Calculated properties

Se (Cc) by r²SCAN+rVV10 => atomic volume 29.3 Å^3/atom; vs experimental value: Se (P21/c): volume 29.81 Å³/atom (299 K, diffraction)
D019 Sc3In by r2SCAN => atomic volume 23.1 Å^3/atom; vs experimental value: volume 23.13 Å³/atom (diffraction)